Computed values

Li3Na2Si2H13 [P321] by r²SCAN → volume 10.0 Å³/atom
Cu4O5 [C2/c] by r²SCAN → largest atomic moment 0.51 μB, magnetisation 0.00 T, lead of parallel spins over the best other order -45 meV per magnetic atom
LiSrSb [Pnma] by r2SCAN+rVV10 → density 4.41 g/cm³, energy above competing phases -86 meV/atom, cohesive energy 3.26 eV/atom
Mo3Sc2O12 [Pbcn] by r²SCAN → volume 18.2 Å³/atom
RhAgO2 [R-3m] by r²SCAN → density 8.467 g/cm³, mean distance to the nearest neighbour 2.189 Å, lattice constant a 3.050 Å, lattice constant c 17.73 Å, mean distance from the Ag site to its 6 nearest neighbours 2.584 Å [measured: a = 3.069, c = 18.591 Å (powder X-ray diffraction)]
Ta2N [P-3m1] by r²SCAN → share of sunlight that a flat surface absorbs 34 %, share of daylight that a film 20 nm thick passes 13 %
BiAsTeS2 [R3m] by HSE → theoretical least direct gap 0.99 eV
InAu3 [Pmmn], (100) slab, thickness t = 9.4 Å by GGA-PBEsol → mean distance to the nearest neighbour 2.898 Å, distance between the film's outermost nuclei 7.416 Å, shortest distance between two atoms 2.880 Å